compound, space group, lab value, theory, remark, ΔE_f [eV per atom]
Al₂Y₆N, Fm-3m, -, PBEsol, -, -0.6
HfNa₂As₂, P-3m1, -, PBEsol+SOC, -, -0.6
In₂Au₃PdNi₃, Cm, -, MACE-MPA-0 (machine-learned potential), -, -0.1
WAl₆O₁₂, R-3, -, r2SCAN, -, -3.1
AuCsBr₆, P-1, -, r²SCAN+rVV10, -, -0.7
TiSi₃Ge₄, Pm, -, HSE06, -, 0.2
Y₂CaSi₂S₈, Cc, -, r2SCAN, -, -1.7
Ag₂PdSc₃, P4/mmm, -, r2SCAN, -, -0.5
NbFeLi₄Te₂O₁₂, P1, -, r²SCAN+U, -, -2.0
InZnKF₆, P-31c, -, r2SCAN, -, -2.8
B2 AgY, -, formation enthalpy -53.6 kJ/mol, rev-vdW-DF2, -, -0.4
Cd₂Rh, P4/mmm, -, r²SCAN+rVV10, -, -0.2
L12 Cu₃Pd, Pm-3m, -, SCAN, -, -0.1
Zr4InSn, P4/mcc, -, r2SCAN, -, -0.4
Cu₃MoTi₄, P4/mmm, -, MACE-MPA-0 (machine-learned potential), -, -0.1
AlCoDy₃S₇, P6₃, -, r2SCAN, -, -1.8
UCe₂Na₃Se₆, C2/m, -, r²SCAN+rVV10, -, -1.8
TiCoF₆, R-3, -, r²SCAN+U, -, -3.2
Ti₂HfMg₃N₆, C2/m, -, optPBE-vdW, -, -1.5
FeGeSi, P4/nmm, -, r2SCAN, -, 0.0
CuRhYMg, F-43m, -, LDA, -, -0.4
Pt₆Sr₂SbAs, Pmmn, -, r2SCAN, -, -0.8
ScTe₃, Cmcm, -, rev-vdW-DF2, -, -0.7
RhCsS₂, R3m, -, PET-OMAD-S (machine-learned potential), -, -0.8
Ta4Ge3Sn, Pm, -, r²SCAN-L, -, 0.2
Rh₇Zr₄Si₆, Im-3m, -, r2SCAN, -, -1.1
Ba3WO6, R-3, -, PBEsol, -, -2.7
Rh6GaSn, Cmmm, -, MACE-MPA-0 (machine-learned potential), -, -0.3
PbSn2GeTe4, P2/m, -, r²SCAN+rVV10, -, -0.2
Sr6CuN, C2/m, -, MS-B86bl, doubtful: it includes the strain energy of another functional's geometry, -0.1
WSr₂O₅, C2/c, -, r2SCAN, -, -2.9
silver(I) telluride (Ag₂Te), P2₁2₁2₁, Ag2Te (P21/c): formation enthalpy -36 kJ/mol (298.15 K), PET-OMAD-S+D3(BJ) (machine-learned potential), -, 0.0